{"formula": "Ca2Sn3O8", "sg": "P63mc", "xc": "DFT (r2SCAN)", "largest Pockels coefficient [pm/V]": 2.38, "largest n3r [pm/V]": 12.5, "largest n3r over the permittivity along the field [pm/V]": 1.58}
{"formula": "BiTeCl", "sg": "P63mc", "xc": "r2SCAN+rVV10", "energy of formation [eV per atom]": -0.72, "measured": "formation enthalpy -165.2 kJ/mol (298 K, from decomposition vapour pressure data)"}
{"formula": "C12H14Cl4N2Pt", "sg": "P-1", "xc": "r2SCAN+rVV10", "distance to the next valence band [eV]": 0.03}
{"formula": "Cu3TaTe3S", "sg": "R3m", "xc": "r2SCAN+rVV10 and r2SCAN", "remark": "signs depend on the cell's orientation", "piezoelectric strain coefficient (d15) [pC/N]": 3.5, "piezoelectric strain coefficient (d22) [pC/N]": 0.9, "piezoelectric strain coefficient (d31) [pC/N]": 0.9, "piezoelectric strain coefficient (d33) [pC/N]": -3.6}
{"formula": "KDy2CuO4", "sg": "P-3m1", "xc": "r2SCAN+U", "remark": "4f levels left out", "theoretical least direct gap [eV]": 3.60}
{"formula": "Fe2Ni21B6", "sg": "Fm-3m", "xc": "r2SCAN+SOC", "spin magnetisation [T]": 0.47}
{"formula": "FrNbCl6", "sg": "C2/c", "xc": "r2SCAN+rVV10", "hole mass (at 19° from the normal to the ab plane) [m_e]": 5.7, "hole mass (along b) [m_e]": 12, "hole mass (at 19° from a) [m_e]": 13}
{"formula": "BiCo2BP2O10", "sg": "P21/m", "case": "(010) surface, ending in half a plane of O over half a plane of O, P, Co, O, O, BiBO2, O, O, Co, P and 2 O", "xc": "r2SCAN+U", "theoretical gap at face [eV]": 3.11}